First-principles data

## tetragonal intermetallic CoPt5 (space group P4/mmm, tetragonal)
r2SCAN + spin-orbit coupling results
spin magnetization: 0.52 T

## orthorhombic manganese iron silicide (MnFe4Si3) (space group Amm2, orthorhombic)
r2SCAN + spin-orbit coupling results
spin magnetization: 1.31 T
measured: MnFe4Si3 (alloy, P63/mcm): saturation moment per atom 0.9523 μB (20 K, vibrating-sample magnetometry)

## tetragonal intermetallic Fe4Co3 (space group I4/mmm, tetragonal)
r2SCAN + spin-orbit coupling results
spin magnetization: 2.48 T

## Ta2FeCo3 (space group R-3m)
r2SCAN + spin-orbit coupling results
spin magnetization: 1.09 T